Q: What does PBEsol+DMFT give for L12 titanium trialuminide (TiAl3)?
A: The electronic specific heat coefficient Cel/T is 6.092 mJ/(mol K²).

Q: What does PBEsol+DMFT give for trigonal CoMoTa (P3m1)?
A: The electronic specific heat coefficient Cel/T is 14.142 mJ/(mol K²).

Task: estimate the PBEsol+DMFT result for monoclinic BiIn2Ni2Co2Sb (Pm) (superlattice period 1 + 1).
Answer: electronic specific heat coefficient Cel/T 15.624 mJ/(mol K²)

Q: What does r2SCAN give for Zr2Ru (P4/mmm)?
A: The E_above_hull is 22 meV/atom, the cohesive energy per atom is 6.35 eV per atom, the density of states at the Fermi level is 0.57 per eV per atom, the band-structure Sommerfeld coefficient γ_band is 4.05 mJ/(mol K²) and the ρ is 8.20 g/cm3.

Task: estimate the PBEsol+DMFT result for hexagonal molybdenum monophosphide (MoP) (P63/mmc).
Answer: electronic specific heat coefficient Cel/T 2.282 mJ/(mol K²)
As measured, MoP (P-6m2) has a Sommerfeld coefficient of 2.38 mJ/(mol K²) (from the heat capacity, on a single crystal).

Q: What does PBEsol+DMFT at 600 K with a fixed double counting give for rhombohedral Cu8Ni2Co3 (R-3m) (double counting: fixed, bands: pbesol, kelvin: 600)?
A: The share of the density of states projected onto magnetic ions at the poorer gap edge in dynamical mean-field theory (0 if there is no gap or a wide band sets it) is 0.00 % and the electronic heat capacity coefficient by DMFT is 127 mJ/(mol K²).

Task: estimate the r2SCAN result for orthorhombic Ni4CeSi (Cmmm).
Answer: E_above_hull 0.0 meV/atom, cohesive energy per atom 5.10 eV per atom, density of states at the Fermi level 0.79 per eV per atom, band-structure Sommerfeld coefficient γ_band 11.22 mJ/(mol K²) and ρ 8.25 g/cm3

Task: estimate the r2SCAN result for Nb4Ni2C (Fd-3m).
Answer: E_above_hull 0.0 meV/atom, cohesive energy per atom 6.49 eV per atom, density of states at the Fermi level 1.04 per eV per atom, band-structure Sommerfeld coefficient γ_band 17.15 mJ/(mol K²) and ρ 8.40 g/cm3